Computed values

Task: estimate the DFT-PBE result for KBi2 (Fd-3m) (remark: doubtful: the k-mesh, or the interpolation on it, may be too coarse).
Answer: density of states within about 0.4 eV of the Fermi level 0.309 states/eV per atom

Task: estimate the DFT-PBEsol result for tetragonal thallium indium ditelluride.
Answer: shear modulus (Hill average) 15.71 GPa, Young's modulus (Hill average) 39.44 GPa, elastic constant C11 40.46 GPa, elastic constant C12 17.54 GPa and elastic constant C13 16.71 GPa

Task: estimate the a learned potential, quasi-harmonic to first order, on a structure that the potential relaxed and DFT didn't result for Sc3P (Pnma).
Answer: mean linear thermal expansion at 300 K by a learned potential 9.8 10⁻⁶/K, mean linear thermal expansion from 300 to 1000 K by a learned potential 10.5 10⁻⁶/K, mean Grüneisen parameter at 300 K by a learned potential 1.24, thermal pressure coefficient at 300 K by a learned potential 2.29 MPa/K, thermal expansion along a at 300 K by a learned potential 9.2 10⁻⁶/K and thermal expansion along b at 300 K by a learned potential 12.5 10⁻⁶/K

Q: What does DFT-PBE give for NaSbF6 (Fm-3m)?
A: The shear modulus is 8 GPa and the Young's modulus is 22 GPa.

Q: What does DFT-r2SCAN give for B2 CoGa?
A: The phonon-limited resistivity at 300 K is 6.6 μΩ cm.

Task: estimate the DFT-r2SCAN result for tetragonal GdCoP2 (P4/nmm).
Answer: formation energy -1.08 eV/atom

Task: estimate the DFT-PBEsol result for Li2AgSi2 (I41/amd).
Answer: logarithmic mean energy of the phonons that couple 20.2 meV and product of λ and the phonons' mean square energy 240 meV²

Q: What does DFT-PBEsol give for tetragonal CdHgS2 (P-4m2)?
A: The lowest optical phonon at the zone centre (negative if imaginary) is 34.00 cm⁻¹, the mean lattice thermal conductivity at 300 K is 2.049 W/(m K), the lattice thermal conductivity across the c axis at 300 K is 2.318 W/(m K), the lattice thermal conductivity along the c axis at 300 K is 1.510 W/(m K) and the mean lattice thermal conductivity at 300 K with a single isotope of each element is 2.071 W/(m K).

Task: estimate the PBE linear response, Monte Carlo result for Heusler Ni2MnSn (transition: Curie).
Answer: Curie temperature by linear response 356 K
As measured, Ni2MnSn (Fm-3m) has a Curie temperature of 360 K (L21).

Task: estimate the DFT-r2SCAN result for α-quartz beryllium fluoride (P3121) (remark: doubtful).
Answer: volume 10.8 Å³/atom
In experiments on it, the volume is 11.21 Å³/atom (100 K, diffraction).

Task: estimate the DFT-PBEsol result for ω-titanium (external pressure of 3 GPa) (remark: without LO-TO splitting).
Answer: highest zone-center phonon frequency 230 cm-1

Q: What does r²SCAN+rVV10 give for tetragonal bismuth oxybromide (001) (P4/nmm)?
A: The surface semilocal ionisation energy is 7.20 eV and the surface semilocal electron affinity is 4.71 eV.
Experiment gives BiOBr (P4/nmm) a surface ionisation energy of 5.94 eV (as-prepared powder, UPS).

Q: What does r²SCAN+rVV10 give for Ba2Cu2ThSe5 (C2/m)?
A: The density is 6.50 g/cm³, the energy above competing phases is -17 meV/atom and the cohesive energy is 4.94 eV/atom.

Task: estimate the PET-OMat-S+D3(BJ) (machine-learned potential) result for a 2D slab of monoclinic HfPtS4 (C2/m) (2L).
Answer: cleavage energy 0.42 J/m2

Task: estimate the rev-vdW-DF2 result for a 2D slab of monoclinic SnGeBi4Te8 (C2/m) (1L).
Answer: cleavage energy 0.33 J/m2

Task: estimate the DFT-PBE result for tetragonal Cs2TlVS4 (I-42m).
Answer: formation energy -1.00 eV/atom

Task: estimate the DFT-r2SCAN result for rhombohedral PdRuF6 (R-3).
Answer: computed band gap 0.50 eV

Task: estimate the DFT-r2SCAN result for tetragonal LiNbSi2 (I4/mmm) (wavelength: 633, thickness: 10).
Answer: least plasma energy over polarisations 3.67 eV, reflectance at 633 nm 50 %, plasmonic quality −ε1/ε2 at 633 nm 0.00, lightness L* 76, redness a* -2 and yellowness b* 4

Task: estimate the PBE+D3(BJ) result for a 2D slab of rhombohedral InSbSe3 (R3m) (2L).
Answer: cleavage energy 0.42 J/m2

Q: What does DFT-r2SCAN give for rhombohedral Ti3BC2 (R-3m)?
A: The formation energy is -0.95 eV/atom.

Q: What does VASP (PBEsol with hybrid band edges) give for silicon–germanium with 30% germanium content, grown at 900 °C and doped with gallium to 10^19.5 atoms/cm³ and tin to 10^20 atoms/cm³?
A: The log10 of the holes per cm³ is 19.50, the acceptor level is 0.0326 eV, the log10 of the compensating charge per cm³ is 13.5 and the supersaturation is -0.110 eV.

Task: estimate the PET-OMAD-S (machine-learned potential) result for NaCl-type hafnium carbide (uniaxial strain ε = +3% along [001]).
Answer: energy relative to the unstrained cell 15.02 meV/atom and uniaxial stress, positive in tension 12.68 GPa

Task: estimate the rVV10 result for rhombohedral ScSbSeTe2 (R3m).
Answer: volume 30.3 Å³/atom

Q: What does DFT-r2SCAN give for half-Heusler MnCoSb (F-43m)?
A: The largest atomic moment is 3.68 μB, the magnetisation is 0.73 T, the size of the spin polarisation at Fermi level is 68 % and the lead of parallel spins over the best other order is 25.1 meV per magnetic atom.
Experiment gives it a saturation moment per atom of 1.4 μB (C1b).

Q: What does rVV10 give for Sn2Cu (P-3m1)?
A: The volume is 23.4 Å³/atom.

Task: estimate the DFT-r2SCAN result for trigonal Zr2CB (P-3m1) (constrained to the Zr2CN lattice).
Answer: resistivity from phonons at 300 K (in the basal plane) 39.79 μΩ cm, resistivity from phonons at 300 K (along c) 13.96 μΩ cm, electron-phonon coupling constant λ 0.543 and electrons' mean free path at 300 K 5.022 nm

Q: What does DFT-r2SCAN give for rhombohedral Li8CeO6 (R-3)?
A: The density is 3.35 g/cm³, the energy above competing phases is 16 meV/atom and the cohesive energy is 4.56 eV/atom.

Task: estimate the DFT-PBEsol result for monoclinic Nb2As3P (Cm).
Answer: formation energy -0.64 eV/atom

Q: What does DFT-r2SCAN give for LiThH4 (P4/mmm)?
A: The net magnetic moment is 0.00 μB/atom.

Task: estimate the WC result for BeZnSe2 (R3m) (+1.5% biaxial strain in the (0001) plane).
Answer: volume 20.1 Å³/atom

Q: What does r²SCAN+rVV10 give for cubic RbLaPt4 (F-43m)?
A: The computed band gap is 0.00 eV.

Task: estimate the r²SCAN, harmonic result for K2Na2BaSb2 (R-3m) (element: Ba).
Answer: lowest optical phonon at Γ (negative if imaginary) by r2SCAN 61 cm⁻¹, highest phonon at Γ without the LO shift by r2SCAN 178 cm⁻¹, lowest phonon among the waves that double the cell (negative if imaginary) by r2SCAN 10 cm⁻¹, most imaginary phonon (negative, or 0 if there is none) by r2SCAN 0 cm⁻¹, top of the phonon spectrum by r2SCAN 190 cm⁻¹ and mean phonon frequency by r2SCAN 99 cm⁻¹